DFT results

Al5GaSc2 (Pmmm) by DFT (r2SCAN) => volume 16.9 Å³ per atom
IrCoGe2 (Pmc2_1) by SevenNet-l3i5 (machine-learned potential) => volume 14.5 Å³ per atom
Ti2GeN (P6_3/mmc) by DFT (r2SCAN) => volume 12.7 Å³ per atom
Al3CuAs2Te2 (P-4m2) by r²SCAN+rVV10 => volume 24.8 Å³ per atom
cubic V3Si, +0.5% [110] uniaxial strain by DFT (r2SCAN) => volume 12.8 Å³ per atom; vs measured: unstrained V3Si (Pm-3n): volume = 13.15 Å³/atom (diffraction)
RhFeLaSi2 (P4/nmm) by DFT (r2SCAN) => volume 17.4 Å³ per atom
RhZn15Te16 (I-42m) by r²SCAN+rVV10 => volume 27.9 Å³ per atom
AuCoSb2 (P-3m1) by DFT (r2SCAN) => volume 19.9 Å³ per atom
SnCdAg2Se3S (Cm) by r²SCAN+rVV10 => volume 26.6 Å³ per atom
SnAs (I4mm) by r²SCAN+rVV10 => volume 24.6 Å³ per atom
TcAg6F12 (R-3) by DFT (r2SCAN) => volume 15.0 Å³ per atom
HfPbS3 (Pm-3m) by MS2 => volume 24.0 Å³ per atom; vs measured: HfPbS3 (Pnma): volume = 23.40 Å³/atom (diffraction)